Calculated properties

P2O5 (space group Pnma); r²SCAN+rVV10; ρ 2.71 g cm⁻³; E_hull (compound itself excluded from the hull) 36 meV/atom; E_coh 5.18 eV/atom [expt.: P4O10 (H-form, R3c): density 2.3 g/cm³; P4O10 (phase not stated): cohesive energy 6734.3 kJ/mol (298 K)]
Ni2Cu (space group P-3m1); r²SCAN; D(E_F) 1.13 per eV per atom
Zn2P2S (space group I-4m2); r²SCANh; computed E_gap 2.40 eV
SrNbNO2 (space group P4mm), shear strain of +3% between the [100] and [001] directions; HSEsol; computed E_g (direct) 3.287 eV [expt.: unstrained SrNbNO2 (alloy, I4/mcm): band gap 1.9 eV (optical absorption edge)]